Calculated properties

crystal; symmetry; system; functional; remark; result; measured
Sn3Zn5Sr2; Ibam, orthorhombic; -; r²SCAN; -; "electric field gradient (EFG) Vzz at strontium nuclei 2.18 ×10²¹ V/m²; quadrupole asymmetry parameter for strontium 0.07; Sr quadrupolar coupling magnitude 16.1 MHz; highest nuclear quadrupole resonance frequency of strontium 2.68 MHz"; -
RhTiAs; F-43m, cubic; at 600 K; r²SCAN; -; "ω at 50% κph accumulation (100 nm grains) 105 cm-1; ω at 90% κph accumulation (100 nm grains) 180 cm-1"; -
LaPtSn2; Cmcm; -; r²SCAN; -; "color coordinate L* 75; CIELAB red-green coordinate a* -2; yellowness (b*) -1; chroma in the CIE L*a*b* colour space 2"; -
La1.75Gd0.25O3; P-3m1; random alloy; r²SCAN; -; "mixing energy 5.8 meV atom⁻¹; interaction parameter Ω 0.134 eV per shared site; mass density 6.79 g/cm3; deviation from Vegard's law, (V − V_Vegard)/V_Vegard 0.1 %"; -
Mo5VCu6AgO24; P1, triclinic; -; r²SCAN; -; "valence-band effective DOS at 300 K 1e+21 cm⁻³; valence-band separation Ev1 − Ev2 within the VBM spin channel 0.37 eV; energy distance to the opposite-spin VBM 0.01 eV"; -
Pd5HfSi; P4/mmm, tetragonal; -; r²SCAN; -; "elastic stiffness C11 258 GPa; elastic stiffness C12 167 GPa; elastic stiffness C13 139 GPa; elastic stiffness C33 290 GPa; elastic stiffness C44 72.0 GPa; elastic stiffness C66 98.3 GPa"; -
AlGa2Y2; C2/m, monoclinic; -; r²SCAN; -; "average net Bader charge per Y atom 1.50 e; average net Bader charge per Ga atom -1.76 e; average net Bader charge per Al atom 0.52 e"; -
C14H21NO; P21; -; r2SCAN+rVV10 shifted to the HSE06 gap; -; "long-wavelength refractive index 1.65; ε∞ 2.73; refractive index at 589 nm 1.67; long-wavelength refractive-index anisotropy 0.036; birefringence at a wavelength of 589 nm 0.037; Abbe no. 41"; -
AgAuF6; R-3; -; r²SCAN; -; formation energy -1.20 eV per atom; -
Al7Au3Ho; R-3c, rhombohedral; -; r²SCAN; -; "average net Bader charge per Ho atom 1.64 e; average net Bader charge per Au atom -3.73 e; average net Bader charge per Al atom 1.36 e"; -
PuScNaCl6; P-31c, trigonal; -; r2SCAN+rVV10; -; "magnetic moment at the Sc site 0.28 μ_B; magnetic moment at the Pu site 5.13 μ_B"; -
P63mc GaN(10-10) on P3221 SiO2(10-10); -; -; r2SCAN+rVV10 with HSE06 band edges; -; "valence band offset of the film with respect to the substrate 1.84 eV; conduction band offset of the film with respect to the substrate -2.82 eV"; "the interface of GaN with SiO2 (amorphous): conduction band offset = 3.6 eV (in size, film); the interface of SiO2 with GaN (2H): valence band offset = 2 eV (GaN's edge is the higher, (0001) face)"
MoK2I4O14; C2/c, monoclinic; -; HSE; -; calculated band-gap energy 4.37 eV; -
AgZn2F5; Cmcm; holes; r2SCAN + spin-orbit coupling; -; "900 K Seebeck coefficient when doped to 1e+18 carriers per cubic centimeter 827 μV/K; 900 K Seebeck coefficient when doped to 1e+19 carriers per cubic centimeter 629 μV/K; 900 K Seebeck coefficient when doped to 1e+20 carriers per cubic centimeter 430 μV/K; 900 K Seebeck coefficient when doped to 1e+21 carriers per cubic centimeter 228 μV/K"; -
cubic ZnTe(100)/orthorhombic CaNb2O4(100) heterointerface; -; -; r2SCAN+rVV10 with HSE06 band edges; -; "valence band offset of the film with respect to the substrate -0.83 eV; conduction band offset of the film with respect to the substrate -0.89 eV"; -
Cd0.5Mg0.5S0.9375Se0.0625/ZnS0.5Se0.4375Te0.0625 heterojunction on a (001) GaAs substrate; -; -; HSE06 + spin-orbit coupling; -; "conduction band offset of the second layer with respect to the first layer 0.313 eV; valence band offset of the first layer with respect to the second layer -0.879 eV; calculated bandgap of the first layer 3.009 eV; calculated bandgap of the second layer 2.443 eV"; -
tetragonal zircon bismuth orthovanadate; -; -; DD-RSH-CAM; -; calculated smallest valence-to-conduction band gap at the same k-point 4.653 eV; -
Sn3TeSe8; R-3m, rhombohedral; 2D sheet, 2 layers; r²SCAN; -; surface electron affinity 5.41 eV; -
Hf3Rh; Fm-3m; -; HISS; -; lowest zone-center optical phonon frequency (negative if imaginary) 92.15 cm-1; -
amorphous 66SiO2·34BaO; -; -; r2SCAN+rVV10; a learned potential made the glass; "cv (harmonic, 500 K) 0.597 J/(g K); cv (harmonic, 600 K) 0.628 J/(g K)"; -
orthorhombic Pd3S(110) deposited on orthorhombic YScO3(100); -; -; r2SCAN+rVV10; this method failed a lab check: work of separation; interface separation energy 1.34 J m⁻²; -
rhombohedral LiPb(10-11) on cubic LiF(100); -; -; r2SCAN+rVV10 with HSE06 band edges; this method failed a lab check: a barrier's change between two metals on one substrate; "electron Schottky barrier 6.31 eV; hole Schottky barrier 5.53 eV"; -
double perovskite MgLa2GeO6; -; N dopant on an O site (NO); r2SCAN with HSE06 band edges; -; "E_ZPL (electron capture, initial charge 0) 3.94 eV; reorganization energy for electron capture by the q = 0 defect 0.97 eV; average phonon energy ⟨ħω⟩ for electron trapping at a defect of charge 0 55 meV; lower bound on the Huang–Rhys factor S for electron capture in charge state 0 17.5; classical barrier height Eb for radiationless electron capture at defect charge 0 2.29 eV; Eem (radiative e⁻ capture, initial charge 0) 2.97 eV"; -
Bi2PbS4; Pnma, orthorhombic; -; r2SCAN+rVV10; -; "vibrational free energy F_vib at T = 50 K 24 meV atom⁻¹; vibrational free energy F_vib at T = 100 K 18 meV atom⁻¹; vibrational free energy F_vib at T = 200 K -8 meV atom⁻¹; vibrational free energy F_vib at T = 298 K -45 meV atom⁻¹; vibrational free energy F_vib at T = 600 K -202 meV atom⁻¹; vibrational free energy F_vib at T = 1000 K -469 meV atom⁻¹"; -
BeGeN2; Pna21, orthorhombic; Cr dopant on a Ge site (CrGe); r2SCAN with HSE06 band edges; -; "zero-phonon line (ZPL) for hole capture at q = -1 3.43 eV; E_rel (h⁺ capture at q = -1) 0.73 eV; average phonon energy for hole capture in charge state -1 84 meV; Huang–Rhys factor (lower bound) for hole capture in the -1 charge state 8.7; crossing-point barrier for nonradiative multiphonon hole capture by the center in charge state -1 2.48 eV; PL peak position for radiative hole capture by the -1 charge state 2.70 eV"; -
TlGdP2O8; I-4m2, tetragonal; -; r²SCAN; -; magnetic moment at the Gd site 6.88 μ_B; -
GaNa2BSe4; I-4, tetragonal; -; HSE; -; calculated band-gap energy 3.11 eV; -
Th3CeO8; Pm-3m, cubic; -; r2SCAN shifted to the HSE06 gap; -; "photon energy at which the direct absorption coefficient reaches 10 μm⁻¹ 3.73 eV; α_dir(589 nm) 0.00 per μm; theoretical maximum power conversion efficiency of a 0.5 μm thick solar cell from direct absorption 0.9 %"; -
CoZn2In; Pmmn; -; r2SCAN+rVV10; -; magnetization M 0.00 μB/atom; -
chalcopyrite silver gallium ditelluride; -; no spin; r2SCAN+rVV10; -; V/N 30.1 Å^3/atom; AgGaTe2 (I-42d): volume = 29.51 Å³/atom (diffraction)
Ti6C4As; Cmcm, orthorhombic; -; r²SCAN; -; "electric field gradient (EFG) Vzz at arsenic nuclei -4.99 ×10²¹ V/m²; quadrupole asymmetry parameter for arsenic 0.65; As quadrupolar coupling magnitude 37.5 MHz; highest nuclear quadrupole resonance frequency of arsenic 20.0 MHz"; -
AlPd2Hf2Sb; I-42d, tetragonal; Al vacancy (VAl); DD-RSH-CAM; -; "ε(3+/2+) − Ev 0.03 eV; Ec − ε(3+/2+) 0.48 eV; ε(2+/1+) − Ev 0.18 eV; Ec − ε(2+/1+) 0.33 eV; ε(1+/0) − Ev 0.29 eV; donor ionization energy (1+/0) 0.22 eV"; -